Simulation summary

DFT (r2SCAN) run on Sr₈RhSi₂O₁₄ (space group C2) finished: distance to the next valence band of its spin = 0.03 eV
optB86b-vdW run on CaV₂O₆ (space group C2/m) finished: lattice constant a = 9.886 Å, lattice constant b = 3.642 Å, lattice constant c = 7.139 Å, cell angle β = 104.67 degrees; vs experiment: a = 10.063, b = 3.674, c = 7.04 Å (powder, synchrotron X-ray diffraction, on the paper's own axes)
PET-MAD-S 1.6+D3(BJ) (machine-learned potential) run on LaFBrI (space group R3m) finished: bulk modulus = 27 GPa
DFT (PBEsol) run on Hf₄SnPN₂ (space group P-6m2) finished: phonon-limited resistivity at 300 K = 17.1 μΩ cm